Calculated properties

Task: estimate the r²SCAN+rVV10 result for Tl2TeBr2Cl4 (I4/m).
Answer: ΔE_f -0.92 eV atom⁻¹

Q: What does r²SCAN give for the Va_P (q = 0) defect in Hf4CuP (P4/mcc) (P-rich conditions)?
A: The formation enthalpy is 3.60 eV.

Q: What does r²SCAN give for ErMn2Ge2 (I4/mmm)?
A: The bulk modulus K is 87 GPa.

Q: What does r²SCAN give for KCu4(PO4)3 (P-1)?
A: The computed bandgap energy is 1.31 eV.

Task: estimate the r²SCAN result for KBaEuWO6 (F-43m).
Answer: energy above the convex hull 10 meV/atom, E_coh 5.79 eV atom⁻¹, density ρ 6.76 g cm⁻³ and energy of formation including the spin-orbit interaction -2.789 eV atom⁻¹

Q: What does r²SCAN give for cubic double perovskite Ba2ZnReO6?
A: The energy above the convex hull is 3 meV/atom, the E_coh is 5.41 eV atom⁻¹, the density ρ is 7.77 g cm⁻³ and the energy of formation including the spin-orbit interaction is -2.398 eV atom⁻¹.

Task: estimate the HISS result for Sn6SiO8 (F-43m).
Answer: mean atomic volume 18.4 Å^3/atom
As measured, Sn6SiO8 (P63mc) has a volume of 18.77 Å³/atom (diffraction).

Q: What does AFQMC on cohesion (against r²SCAN) give for Al2CO (R-3m)?
A: The ΔE_coh (AFQMC − DFT) is -0.03 eV atom⁻¹.

Q: What does PBEsol give for Ca3ZnAl3In2 (P-62m)?
A: The elastic stiffness constant C33 is 69.66 GPa, the elastic stiffness constant C44 is 52.29 GPa, the polycrystalline Poisson's ratio ν (Hill average) is 0.247, the longitudinal acoustic velocity (polycrystalline average) is 4.795 km s⁻¹, the transverse elastic wave velocity in the polycrystal is 2.779 km s⁻¹ and the Θ_D (elastic) is 324.2 K.

Task: estimate the r²SCAN result for the (10-11) face of Ni4Zn (R-3m) (film 8.6 angstroms in thickness).
Answer: surface energy 2.06 J m⁻²

Task: estimate the r²SCAN + spin-orbit coupling result for HgTcO4Cl (C2/m).
Answer: SOC-induced valence-band spin splitting 0.00 meV, valence-band spin-splitting constant 0.00 eV Å, CB spin splitting 0.00 meV and coefficient α of the linear-in-k spin splitting in the conduction band 0.00 eV Å

Task: estimate the r²SCAN result for Sc3HfAl4 (Pmma).
Answer: D(E_F) with spin-orbit interaction 0.57 per eV per atom and cohesion energy calculated with SO coupling 4.48 eV atom⁻¹

Task: estimate the r²SCAN+rVV10 result for amorphous Sb39S34Se27 (remark: a learned potential made the glass).
Answer: mean Born effective charge (BEC) on sulfur atoms -2.29 e, mean Born effective charge (BEC) on antimony atoms 3.34 e and mean Born effective charge (BEC) on selenium atoms -1.96 e

Task: estimate the r²SCAN + spin-orbit coupling result for mobile electrons in Li2IrGa (F-43m) (remark: The undoped crystal's own electrons and holes change the coefficient by 10 μV/K or more up to 10²¹ per cm³ at 300 K, up to 10²¹ at 600 K and up to 10²¹ at 900 K, and the second set's often at heavier doping and lower temperature too. Those values hang on the overlap, and on giving electrons and holes the same relaxation time. HSE06 gives these bands no gap).
Answer: S (300 K, doping 1e+18 cm⁻³) -5 μV K⁻¹, S (300 K, doping 1e+19 cm⁻³) -5 μV K⁻¹, S (300 K, doping 1e+20 cm⁻³) -4 μV K⁻¹ and S (300 K, doping 1e+21 cm⁻³) -4 μV K⁻¹

Task: estimate the r²SCAN result for HfZr6Ti (Amm2).
Answer: plasma frequency 3.66 eV, square root of the mean-square Fermi velocity 3.97 ×10⁵ m/s, figure of merit ρ_0λ 15.6 ×10⁻¹⁶ Ω m², ħω_p,min 3.64 eV, largest principal plasma frequency 3.69 eV and resistivity–mean free path product along the best axis 13.7 ×10⁻¹⁶ Ω m²

Task: estimate the r²SCAN+rVV10 result for C22H28N2O2S2 (C2).
Answer: conduction-band effective mass along c 0.63 m_e